Simulation summary

r²SCAN+rVV10 with HSE06 band edges predicts that lithium replacing cadmium in trigonal ordered Cd0.5Zn0.5Se in P3m1 has a transition level above valence band (0/-1) of 0.11 eV and a transition level below conduction band (0/-1) of 1.65 eV. r2SCAN gives CaCu5Al2 in Immm a quadrupole coupling size (Al) of 8.18 MHz and a highest NQR line (Al) of 2.37 MHz. r²SCAN+U gives triclinic NiGeWO6 in P1 a volume of 11.8 Å³/atom. Experiment gives MoN (P63mc) a volume of 10.01 Å³/atom (diffraction). r²SCAN, at 300 K with vibrations predicts that WC-type molybdenum mononitride has a volume at 300 K with vibrations by r2SCAN of 10.17 Å³ per atom. r²SCAN+rVV10 predicts that triclinic C12H14N2O5 in P-1 has an electron effective mass of 11.00 m_e. r2SCAN predicts that Mg4RhIrIn2 in P-6m2 has a mean Bader charge (Mg) of 1.51 e, a mean Bader charge (Rh) of -2.64 e, a mean Bader charge (Ir) of -3.13 e and a mean Bader charge (In) of -0.14 e. r2SCAN predicts that orthorhombic Sr3MoN4 in Pmn21 has a field gradient Vzz (Mo) of 8.54 ×10²¹ V/m², a field gradient's asymmetry (Mo) of 0.35, a quadrupole coupling size (Mo) of 4.54 MHz and a highest NQR line (Mo) of 1.33 MHz. HSE06 + spin-orbit coupling predicts that electron carriers in rhombohedral ordered CdTe0.8S0.2 in R3m has a Seebeck coefficient at 600 K (doping 1e+18 per cm³) of -327 μV/K, a Seebeck coefficient at 600 K (doping 1e+19 per cm³) of -151 μV/K and a Seebeck coefficient at 600 K (doping 1e+20 per cm³) of -45 μV/K. r²SCAN+rVV10 predicts that orthorhombic RbEuSiS4 in P212121 has a mean phonon frequency of 210 cm-1, a Debye temperature of the mean phonon frequency of 402 K, a widest phonon gap of 125 cm-1, a zero point energy of 39.0 meV/atom and an isochoric specific heat at 298 K of 0.396 J/(g K). r²SCAN+rVV10 predicts that triclinic Tl5VO5 in P1 has a bulk modulus of 27 GPa. optB88-vdW gives orthorhombic Sc2Pt2Ga(100) surface in Immm (slab thickness = 8.5 Å) a work function of 4.38 eV. r2SCAN gives trigonal Sr2ZnCoO2Se2 in P3m1 (at a temperature of 300 K) a lattice thermal conductivity within one 100 nm grain (a) of 4.9 W/(m K), a lattice thermal conductivity within one 100 nm grain (b) of 4.9 W/(m K) and a lattice thermal conductivity within one 100 nm grain (c) of 2.1 W/(m K).